Within r²SCAN, RhTaGe [Pnma, No. 62] is found to have a C_V,m at 50 K of 20.1 J/(mol K), a C_V,m at 100 K of 45.9 J/(mol K), a C_V,m at 200 K of 64.8 J/(mol K), a C_V,m at 298 K of 69.9 J/(mol K), a C_V,m at 600 K of 73.5 J/(mol K) and a C_V,m at 1000 K of 74.4 J/(mol K).
K4Pa3USe8 [R-3m] was studied in r²SCAN+rVV10, where its energy above the ground-state hull equals 19 meV atom⁻¹, its cohesive energy equals 4.82 eV per atom, its DOS(E_F) equals 0.37 per eV per atom, its bare electronic specific heat coefficient γ equals 13.8 mJ/(mol K²), its density ρ equals 6.13 g cm⁻³ and its E_form (SOC) equals -1.567 eV per atom.
Within r²SCAN+rVV10, La3SbPO [P2_1/m, No. 11] is found to have an energy above the ground-state hull of 45 meV atom⁻¹, a cohesive energy of 5.80 eV per atom, a DOS(E_F) of 0.42 per eV per atom, a bare electronic specific heat coefficient γ of 6.00 mJ/(mol K²), a density ρ of 5.57 g cm⁻³ and an E_form (SOC) of -2.154 eV per atom.
Within r²SCAN, MgAg2Ga3 [Cmmm] is found to have an energy above the ground-state hull of 109 meV atom⁻¹, a cohesive energy of 2.64 eV per atom, a DOS(E_F) of 0.34 per eV per atom, a bare electronic specific heat coefficient γ of 4.80 mJ/(mol K²) and a density ρ of 7.02 g cm⁻³.
ordered TaW0.5Mo1.5 [Cmmm, No. 65] was studied in r²SCAN, where its energy above the ground-state hull equals 4 meV atom⁻¹, its cohesive energy equals 6.96 eV per atom, its DOS(E_F) equals 0.46 per eV per atom, its bare electronic specific heat coefficient γ equals 3.24 mJ/(mol K²), its density ρ equals 14.12 g cm⁻³ and its E_form (SOC) equals -0.172 eV per atom.
ZnAu2La [Cmcm, No. 63] was studied in r²SCAN, where its energy above the ground-state hull equals 37 meV atom⁻¹, its cohesive energy equals 3.75 eV per atom, its DOS(E_F) equals 0.67 per eV per atom, its bare electronic specific heat coefficient γ equals 6.32 mJ/(mol K²), its density ρ equals 11.21 g cm⁻³ and its E_form (SOC) equals -0.707 eV per atom.
Within PBEsol+DMFT, RhPtZnSn [Pmmm] is found to have an electronic heat capacity coefficient of 2.596 mJ/(mol K²).
Within r²SCAN+rVV10, GdKGeS4 [P2_1, No. 4] is found to have a C_V,m at 50 K of 51.8 J/(mol K), a C_V,m at 100 K of 102.2 J/(mol K), a C_V,m at 200 K of 144.9 J/(mol K), a C_V,m at 298 K of 158.9 J/(mol K), a C_V,m at 600 K of 170.1 J/(mol K) and a C_V,m at 1000 K of 172.9 J/(mol K).
Within r²SCAN, quasi-harmonic to first order, at constant pressure, with the electrons' part, if any, LuOs2Si2 [I4/mmm] is found to have a C_p(300 K) from r2SCAN of 113.0 J/(mol K).
Co2YLa3 [C2/m, No. 12] was studied in r²SCAN, where its energy above the ground-state hull equals 123 meV atom⁻¹, its cohesive energy equals 4.18 eV per atom, its DOS(E_F) equals 0.95 per eV per atom, its bare electronic specific heat coefficient γ equals 13.38 mJ/(mol K²) and its density ρ equals 6.02 g cm⁻³.
Within PBEsol+DMFT, RhCrZr2 [Cmmm, No. 65] is found to have an electronic heat capacity coefficient of 17.008 mJ/(mol K²).
Within r²SCAN, Al5Ir4Rh [P4/mmm, No. 123] is found to have an energy above the ground-state hull of 0.0 meV atom⁻¹, a cohesive energy of 6.26 eV per atom, a DOS(E_F) of 0.19 per eV per atom, a bare electronic specific heat coefficient γ of 4.4 mJ/(mol K²), a density ρ of 12.51 g cm⁻³ and an E_form (SOC) of -1.042 eV per atom.
AuPt2Pd [Pmma, No. 51] was studied in PET-OMat, harmonic, at constant volume, on a structure that the potential relaxed and DFT didn't, where its harmonic heat capacity at 298 K by a learned potential equals 97.2 J/(mol K).
Within GGA-PBEsol, RuNbWV [F-43m, No. 216] is found to have a wavenumber of the lowest-lying optical phonon at the Brillouin zone centre (negative if imaginary) of 166.8 cm^-1, an isotropically averaged linear thermal expansion coefficient (TEC) at 300 K of 6.196 10⁻⁶/K, a heat-capacity-weighted average of the mode Grüneisen parameters at 300 K of 1.827, a constant-pressure heat capacity (Cp) at 300 K of 95.68 J/(mol K) and an entropy at 298.15 K of 120.24 J/(mol K).
Within r²SCAN, Sn2CuPd6 [P4_2/mnm, No. 136] is found to have an energy above the ground-state hull of 5 meV atom⁻¹, a cohesive energy of 4.33 eV per atom, a DOS(E_F) of 0.39 per eV per atom, a bare electronic specific heat coefficient γ of 8.28 mJ/(mol K²), a density ρ of 11.12 g cm⁻³ and an E_form (SOC) of -0.435 eV per atom.
Within r²SCAN, Au5Mg2 [C2/c, No. 15] is found to have an energy above the ground-state hull of 34 meV atom⁻¹, a cohesive energy of 3.34 eV per atom, a DOS(E_F) of 0.26 per eV per atom, a bare electronic specific heat coefficient γ of 4.27 mJ/(mol K²), a density ρ of 14.06 g cm⁻³ and an E_form (SOC) of -0.409 eV per atom.
Within r²SCAN, Ru2RaAs2 [I4/mmm, No. 139] is found to have an energy above the ground-state hull of 0.0 meV atom⁻¹, a cohesive energy of 4.71 eV per atom, a DOS(E_F) of 0.34 per eV per atom, a bare electronic specific heat coefficient γ of 4.05 mJ/(mol K²), a density ρ of 8.60 g cm⁻³ and an E_form (SOC) of -0.750 eV per atom.
Within r²SCAN, hexagonal close-packed Pb is found to have an energy above the ground-state hull of 16 meV atom⁻¹, a cohesive energy of 2.80 eV per atom, a DOS(E_F) of 0.52 per eV per atom, a bare electronic specific heat coefficient γ of 1.21 mJ/(mol K²), a density ρ of 11.12 g cm⁻³ and an E_form (SOC) of 0.009 eV per atom. Experiment gives Pb (Fm-3m) a cohesive energy of 2.02 eV per atom (atomisation enthalpy) and a Sommerfeld coefficient of 2.93 mJ/(mol K²) (low-temperature linear term, rough value). Experiment gives Pb (cubic close-packed, Fm-3m) a density of 11.3 g/cm³.
Bi3In4P [P-43m, No. 215] was studied in PET-OMAD-S (machine-learned potential), where its isotropically averaged linear thermal expansion coefficient (TEC) at 300 K equals 2.319 10⁻⁶/K, its heat-capacity-weighted average of the mode Grüneisen parameters at 300 K equals 0.241, its constant-pressure heat capacity (Cp) at 300 K equals 192.96 J/(mol K) and its entropy at 298.15 K equals 382.80 J/(mol K).
Ag2Ir2O7 [Fd-3m] was studied in r²SCAN, where its energy above the ground-state hull equals 0.0 meV atom⁻¹, its cohesive energy equals 4.22 eV per atom, its DOS(E_F) equals 0.79 per eV per atom, its bare electronic specific heat coefficient γ equals 20.4 mJ/(mol K²), its density ρ equals 9.25 g cm⁻³ and its E_form (SOC) equals -0.623 eV per atom.
In4MnZnS8 [Cm, No. 8] was studied in r²SCAN+rVV10, where its C_V,m at 50 K equals 98 J/(mol K), its C_V,m at 100 K equals 195 J/(mol K), its C_V,m at 200 K equals 288 J/(mol K), its C_V,m at 298 K equals 319 J/(mol K), its C_V,m at 600 K equals 342 J/(mol K) and its C_V,m at 1000 K equals 346 J/(mol K).
InMoN2 [C2/m] was studied in PET-OMat, harmonic, at constant volume, on a structure that the potential relaxed and DFT didn't, where its harmonic heat capacity at 298 K by a learned potential equals 79.6 J/(mol K).
Within r²SCAN, Nb3TaTi [C2/m, No. 12] is found to have an energy above the ground-state hull of 19 meV atom⁻¹, a cohesive energy of 6.37 eV per atom, a DOS(E_F) of 1.42 per eV per atom, a bare electronic specific heat coefficient γ of 16.70 mJ/(mol K²), a density ρ of 9.45 g cm⁻³ and an E_form (SOC) of 0.014 eV per atom.
Within r²SCAN, ZnBaSi [C2/m, No. 12] is found to have an energy above the ground-state hull of 111 meV atom⁻¹, a cohesive energy of 3.08 eV per atom, a DOS(E_F) of 0.11 per eV per atom, a bare electronic specific heat coefficient γ of 0.78 mJ/(mol K²) and a density ρ of 5.24 g cm⁻³.
Within r²SCAN, ZrBaSi2O7 [P2_1/c, No. 14] is found to have a C_V,m at 50 K of 32 J/(mol K), a C_V,m at 100 K of 79 J/(mol K), a C_V,m at 200 K of 147 J/(mol K), a C_V,m at 298 K of 188 J/(mol K), a C_V,m at 600 K of 243 J/(mol K) and a C_V,m at 1000 K of 262 J/(mol K).
Al2EuGe [Pnma, No. 62] was studied in r²SCAN, where its energy above the ground-state hull equals 0.0 meV atom⁻¹, its cohesive energy equals 3.81 eV per atom, its DOS(E_F) equals 0.13 per eV per atom, its bare electronic specific heat coefficient γ equals 1.24 mJ/(mol K²) and its density ρ equals 5.36 g cm⁻³.
PtSb2(s) was studied in r²SCAN, where its volume change vs. the unreacted elements equals -12.4 %, its ΔH_f equals -153.6 kJ/mol and its energy with respect to the most stable combination of other phases equals -72 kJ/mol.
Ga8Ni4Ca [I4/mmm, No. 139] was studied in r²SCAN, where its energy above the ground-state hull equals 73 meV atom⁻¹, its cohesive energy equals 3.73 eV per atom, its DOS(E_F) equals 0.31 per eV per atom, its bare electronic specific heat coefficient γ equals 9.5 mJ/(mol K²) and its density ρ equals 7.47 g cm⁻³.
Within GGA-PBEsol, AlYO3 [P2_1/m, No. 11] is found to have a wavenumber of the lowest-lying optical phonon at the Brillouin zone centre (negative if imaginary) of 91.23 cm^-1, a mean high-frequency relative permittivity of 3.359, an isotropically averaged linear thermal expansion coefficient (TEC) at 300 K of 3.913 10⁻⁶/K, a heat-capacity-weighted average of the mode Grüneisen parameters at 300 K of 0.735, a constant-pressure heat capacity (Cp) at 300 K of 91.25 J/(mol K) and an entropy at 298.15 K of 82.65 J/(mol K). Experiment gives AlYO3 (Pnma) a heat capacity of 91.3 J/(mol K) (298 K, quoted from Aggarwal et al.). Experiment gives AlYO3 (orthorhombic distorted perovskite (Pbnm), Pnma) an electronic permittivity of 3.625 (single crystal, along b, 300 K, spectroscopic ellipsometry). Experiment gives AlYO3 (perovskite, Pnma) a linear thermal expansion coefficient of 9 10⁻⁶/K (single crystal).
Within r²SCAN, TaPrO4 [P2_1/c, No. 14] is found to have a 50 K vibrational entropy of 10.8 J/(mol K), a 100 K vibrational entropy of 35.4 J/(mol K), a 200 K vibrational entropy of 85.2 J/(mol K), a 298 K vibrational entropy of 127.8 J/(mol K), a 600 K vibrational entropy of 218.4 J/(mol K) and a 1000 K vibrational entropy of 291.6 J/(mol K).
In3BeCdAg3Te8 [P-4, No. 81] was studied in a learned potential, harmonic, on a structure that the potential relaxed and DFT didn't, where its MLIP ratio of the top to the bottom of the first phonon gap (1 if gapless) equals 1.09, its E_ZP (ML potential) equals 23.3 meV atom⁻¹ and its harmonic lattice entropy at 298 K from ML force field phonons equals 714 J/(mol K).
Within r²SCAN, Cu4Ni2La [I4/mmm, No. 139] is found to have an energy above the ground-state hull of 102 meV atom⁻¹, a cohesive energy of 4.19 eV per atom, a DOS(E_F) of 0.44 per eV per atom, a bare electronic specific heat coefficient γ of 7.35 mJ/(mol K²) and a density ρ of 8.61 g cm⁻³.